DFT results

[r2SCAN meta-GGA] SrZnSbF (space group P4/nmm): electron mass (in the ab plane) = 0.12 m_e, electron mass (along c) = 7.4 m_e
[r²SCAN+rVV10] CsNa₅As₂ (space group P3m1): calculated least direct gap = 0.20 eV, calculated band gap with spin-orbit coupling = 0.13 eV
[HSE06 hybrid DFT] non-crystalline O-La-Al (20 at.% La and 20 at.% Al, balance O), O vacancy (remark: this method missed its lab check; a learned potential made the glass; often inside a band): standard deviation over sites of the vertical level above valence band (charge -1 to -2) = 0.13 eV
[r2SCAN meta-GGA] amorphous Zr80Ti20 (remark: a learned potential made the glass): Kubo-Greenwood resistivity at 300 K = 149 μΩ cm
[r²SCAN with hybrid band edges] 4H-SiC–a-TbO₀.₉₁N₀.₃₉ interface (remark: a learned potential made the glass; 4f levels left out): hole barrier = 0.225 eV
[r²SCAN+rVV10] C12H20O5 (space group C2): energy above hull = 158 meV/atom, cohesive energy = 4.51 eV/atom, density = 1.38 g/cm³
[r2SCAN meta-GGA] CuAlGe (space group F-43m), neutral Cu-on-Ge antisite, supercell of 24 atoms: density of states within about 0.4 eV of the Fermi level = 0.264 states/eV per atom
[r2SCAN meta-GGA] NaCdGaF₆ (space group P-31c): energy above hull = 12 meV/atom, cohesive energy = 3.95 eV/atom, density = 4.57 g/cm³
[r2SCAN meta-GGA] TiTaCo₂Al₄ (space group P4mm), Zn substituting for Al (next to 4 Co and 4 Ti), dopant: Zn, 25%: lattice constant a = 3.842 Å, lattice constant c = 7.706 Å, mean distance from the doped site to its 8 nearest neighbours = 2.627 Å, change in volume per atom = -1.146 %
[r²SCAN+U shifted to the HSE06 gap] Sr₄TiMo₃O₁₂ (space group P2/m): calculated onset above band gap = 0.19 eV, onset of direct absorption at 10 per μm = 1.38 eV, efficiency of an ideal solar cell 0.5 μm thick by direct absorption = 27.0 %
[SevenNet-0 (machine-learned potential)] tantalum disilicide (space group Fddd), [100]–[001] shear strain: +6.75% (remark: without LO-TO splitting): highest zone-center phonon frequency = 340 cm-1
[r²SCAN+rVV10] La2Sb (space group I4/mmm): formation energy = -1.09 eV/atom; vs measured: formation enthalpy -293.8 kJ/mol (300 K, direct-reaction isoperibol calorimetry)
[r²SCAN+rVV10] Rb4IBr3 (space group Cmmm): electrons per atom (filled shells, Rb 4p) = 6.0, band centre from the valence band top (filled shells, Rb 4p) = -9.17 eV, electrons per atom (filled shells, I 5p) = 5.7, band centre from the valence band top (filled shells, I 5p) = -0.33 eV, electrons per atom (filled shells, Br 4p) = 5.8, band centre from the valence band top (filled shells, Br 4p) = -0.80 eV
[r2SCAN meta-GGA] Hf₃Cu₂Al₃ (space group Cmcm): states at the Fermi level = 0.62 per eV per atom
[HSE06 hybrid DFT] Ra₃CaF₈ (space group I4/mmm): calculated least direct gap = 7.92 eV, calculated band gap with spin-orbit coupling = 7.55 eV, calculated least direct gap with spin-orbit coupling = 7.66 eV
[HSE06 hybrid DFT] ZrNi₂Si₂ (space group I4/mmm), Hf substituting for Zr, 1 out of 5: substitution energy = 0.35 eV